## Sr₂LaMn₃O₉ [C2/c, no. 15]
r²SCAN+U results
modulus of rigidity (G): 92.4 GPa
Young's modulus of elasticity: 236 GPa
Poisson's coefficient ν: 0.28
density: 6.07 g cm⁻³
bulk modulus (K): 175 GPa
universal anisotropic index: 0.51

## La₃Rh₃Ga [Cmcm, no. 63]
DFT (r2SCAN) results
modulus of rigidity (G): 9.6 GPa
Young's modulus of elasticity: 27.7 GPa
Poisson's coefficient ν: 0.45
density: 8.32 g cm⁻³
bulk modulus (K): 86.1 GPa
universal anisotropic index: 7.1

## Sc₂GeP [Cmcm, no. 63]
DFT (r2SCAN) results
modulus of rigidity (G): 64.0 GPa
Young's modulus of elasticity: 157 GPa
Poisson's coefficient ν: 0.23
density: 4.22 g cm⁻³
bulk modulus (K): 97.0 GPa
universal anisotropic index: 0.49

## Sc3BN [P3m1]
DFT (r2SCAN) results
modulus of rigidity (G): 61 GPa
Young's modulus of elasticity: 152 GPa

## Hf₃CdN [Pm-3m, no. 221]
DFT (r2SCAN) results
modulus of rigidity (G): 71 GPa
Young's modulus of elasticity: 185 GPa

## AgMgGaTe₃ [I-42d, no. 122]
DFT (r2SCAN) results
modulus of rigidity (G): 16 GPa
Young's modulus of elasticity: 42 GPa

## Tl2Te5O13 [P-1]
r²SCAN+rVV10 results
modulus of rigidity (G): 25 GPa
Young's modulus of elasticity: 64 GPa

## SrFe3Ge2 [P63/mmc]
DFT (r2SCAN) results
modulus of rigidity (G): 49.6 GPa
Young's modulus of elasticity: 124 GPa
Poisson's coefficient ν: 0.24
density: 6.26 g cm⁻³
bulk modulus (K): 79.3 GPa
universal anisotropic index: 0.15

## Fe₂Co₄NiAl₃ [R-3m, no. 166]
DFT (r2SCAN) results
modulus of rigidity (G): 117 GPa
Young's modulus of elasticity: 292 GPa

## Hg₃Te₂Br₂ [I2₁3, no. 199]
r²SCAN+rVV10 results
modulus of rigidity (G): 6.0 GPa
Young's modulus of elasticity: 16.5 GPa
Poisson's coefficient ν: 0.38
density: 7.70 g cm⁻³
bulk modulus (K): 22.6 GPa
universal anisotropic index: 2.2
experiment: density = 7.59 g/cm³ (cubic, calculated from X-ray cell)

## Y₄Ga₅Ge₂ [P2/m, no. 10]
DFT (r2SCAN) results
modulus of rigidity (G): 41.7 GPa
Young's modulus of elasticity: 106 GPa
Poisson's coefficient ν: 0.27
density: 5.97 g cm⁻³
bulk modulus (K): 77.3 GPa
universal anisotropic index: 1.1

## Zn₄P₆N₁₂Te [I-43m, no. 217]
DFT (r2SCAN) results
modulus of rigidity (G): 84.7 GPa
Young's modulus of elasticity: 217 GPa
Poisson's coefficient ν: 0.28
density: 4.32 g cm⁻³
bulk modulus (K): 167 GPa
universal anisotropic index: 0.25
experiment: density = 4.32 g/cm³ (cubic, from X-ray cell)

## CaTi2O4-type MgAl₂O₄
DFT (r2SCAN) results
modulus of rigidity (G): 134 GPa
Young's modulus of elasticity: 334 GPa
experiment: MgAl2O4 (Fd-3m): shear modulus = 107.8 GPa (293 K, resonant sphere technique); MgAl2O4 (spinel, Fd-3m): Young's modulus = 280 GPa (approximate, transparent ceramic)

## γ-TiH [P4₂/mmc, no. 131]
DFT (r2SCAN) results
modulus of rigidity (G): 44.0 GPa
Young's modulus of elasticity: 119 GPa
Poisson's coefficient ν: 0.35
density: 4.10 g cm⁻³
bulk modulus (K): 136 GPa
universal anisotropic index: 6.3

## Co₃Sn₂Se₂ [R-3m, no. 166]
DFT (r2SCAN) results
modulus of rigidity (G): 52.7 GPa
Young's modulus of elasticity: 135 GPa
Poisson's coefficient ν: 0.28
density: 8.22 g cm⁻³
bulk modulus (K): 102 GPa
universal anisotropic index: 0.37

## Nb₂PtS₆ [C2/m, no. 12]
r²SCAN+rVV10 results
modulus of rigidity (G): 28.5 GPa
Young's modulus of elasticity: 71.6 GPa
Poisson's coefficient ν: 0.25
density: 5.44 g cm⁻³
bulk modulus (K): 35.5 GPa
universal anisotropic index: 4.1